Ca2CdSeO6 (Fm-3m) by SevenNet-0 (machine-learned potential) => average volume per atom 12.6 Å³/atom
rhombohedral CoAgBi6 (R-3) by HSE06 => average volume per atom 27.4 Å³/atom
Y0.75Ca0.25VO3 (Pnma), random solid solution by r2SCAN+U (remark: One of its two starts of the spins gave no result, and may have been far lower, so its energies are only upper limits) => average volume per atom 11.1 Å³/atom
CaZn2SnSi (I-4m2) by r2SCAN => average volume per atom 20.7 Å³/atom
trigonal CoFeV6N8 (P3m1) by r2SCAN => average volume per atom 8.4 Å³/atom
Al4InNAs4 (Imm2) by HSE06 => average volume per atom 20.9 Å³/atom
orthorhombic Rb2CuCoF6 (Cmmm) by r2SCAN+U => average volume per atom 14.0 Å³/atom
orthorhombic Ta3Ni4Pt2 (Immm) by r2SCAN => average volume per atom 14.0 Å³/atom
orthorhombic calcium bismuth tantalate by r2SCAN => average volume per atom 13.4 Å³/atom [experiment: volume = 13.21 Å³/atom (diffraction)]
tetragonal VCo2Al (P4/mmm) by PBEsol => average volume per atom 11.5 Å³/atom
tetragonal ordered Ta0.5Nb2.5Co (I4/mmm) by PET-OMat-S (machine-learned potential) => average volume per atom 16.5 Å³/atom
cubic MgGa2 (Fd-3m) by PBEsol => average volume per atom 18.5 Å³/atom [experiment: MgGa2 (P63/mmc): volume = 19.01 Å³/atom (diffraction)]
monoclinic Mg3Ga3Al (C2/m) by r2SCAN => average volume per atom 19.4 Å³/atom
Mg5ZnN4 (Pmmn) by HSE06 => average volume per atom 12.1 Å³/atom
orthorhombic Ba2BeTe3 (Pnma) by r2SCAN => average volume per atom 35.0 Å³/atom
trigonal In2AlN3 (P-3m1) by SCAN => average volume per atom 11.1 Å³/atom
W0.25Ta0.75 (Im-3m), random solid solution by r2SCAN => average volume per atom 17.4 Å³/atom
VO (Cmcm) by r2SCAN+U => average volume per atom 10.0 Å³/atom [experiment: VO (Fm-3m): volume = 8.74 Å³/atom (diffraction)]
RuPt2Al4 (R-3m), -1% uniaxial strain along [0001] by PET-OMAD-S (machine-learned potential) => average volume per atom 14.9 Å³/atom
MgCd3S3Se (Fmm2) by HSE06 => average volume per atom 20.4 Å³/atom
Ta2WMo8 (C2/m) by MACE-MPA-0 (machine-learned potential) => average volume per atom 16.2 Å³/atom
tetragonal RuRhPt4Al6 (I4/mmm) by HSE06 => average volume per atom 14.0 Å³/atom
Ti15Al6Bi2As (Fmmm) by HSE06 => average volume per atom 16.7 Å³/atom
orthorhombic Sr2Ga3Si (Fmmm) by r2SCAN => average volume per atom 24.8 Å³/atom